Values from experiment

- Nd2Pt2O7 (Fd-3m, Z = 8, diffraction): volume of the conventional unit cell (lab-measured) 1126 Å³, or 12.80 Å³ per atom
- CaMoO4 (scheelite, I41/a, Z = 4, 623 K, X-ray powder diffraction): volume of the conventional unit cell (lab-measured) 316 Å³, or 13.17 Å³ per atom
- Lu6WO12 (R-3, hexagonal axes, 57 atoms per cell): volume of the conventional unit cell (lab-measured) 732.6 Å³, or 12.85 Å³ per atom
- ZnV2O4 (Fd-3m, Z = 8, powder XRD): volume of the conventional unit cell (lab-measured) 594.4 Å³, or 10.61 Å³ per atom
- PaIr3 (Pm-3m, 4 atoms per cell, X-ray powder diffraction): volume of the conventional unit cell (lab-measured) 66.28 Å³, or 16.57 Å³ per atom
- Mn2Sn (P63/mmc, 6 atoms per cell, diffraction): volume of the conventional unit cell (lab-measured) 91.16 Å³, or 15.19 Å³ per atom
- LaGa2 (AlB2 type, P6/mmm, Z = 1): volume of the conventional unit cell (lab-measured) 71.11 Å³, or 23.70 Å³ per atom
- LaN (Fm-3m, 8 atoms per cell, powder): volume of the conventional unit cell (lab-measured) 149.3 Å³, or 18.66 Å³ per atom
- La4Ge3 (I-43d, Z = 4): volume of the conventional unit cell (lab-measured) 819.1 Å³, or 29.25 Å³ per atom
- BaCoO3 (hexagonal, P63/mmc, Z = 2): volume of the conventional unit cell (lab-measured) 131.8 Å³, or 13.18 Å³ per atom
- HoS (cubic, Fm-3m, 8 atoms per cell): volume of the conventional unit cell (lab-measured) 162.5 Å³, or 20.31 Å³ per atom
- Ti3InC (perovskite, Pm-3m, Z = 1): volume of the conventional unit cell (lab-measured) 74.04 Å³, or 14.81 Å³ per atom
- NiS (millerite, R3m, hexagonal axes, 18 atoms per cell, single crystal, natural crystal, about 1.6% Fe and 0.4% Co on Ni site, single-crystal X-ray diffraction): volume of the conventional unit cell (lab-measured) 251.3 Å³, or 13.96 Å³ per atom
- HoFe6Sn6 (Immm, 78 atoms per cell, diffraction): volume of the conventional unit cell (lab-measured) 1336 Å³, or 17.12 Å³ per atom
- Ni2In (β, B8, P63/mmc, 6 atoms per cell): volume of the conventional unit cell (lab-measured) 78.3 Å³, or 13.05 Å³ per atom
- C6HN4F3 (P212121, Z = 4, 110 K, diffraction): volume of the conventional unit cell (lab-measured) 731.6 Å³, or 13.06 Å³ per atom